First-principles data

| Crystal | Space group | System | expt. | Method | Volume [Å3/atom] |
|---|---|---|---|---|---|
| cubic SnGaNi | F-43m | - | - | r2SCAN | 17 |
| rhombohedral Ga2PdY | R-3m | - | - | MACE-MPA-0 (machine-learned potential) | 20 |
| tetragonal CdTe | P42/mnm | - | CdTe (F-43m): volume = 34.01 Å³/atom (diffraction) | LDA | 34 |
| SiTe2 | Ibam | -0.75% biaxial strain in the (001) plane | - | HSE06+D3(BJ) | 31 |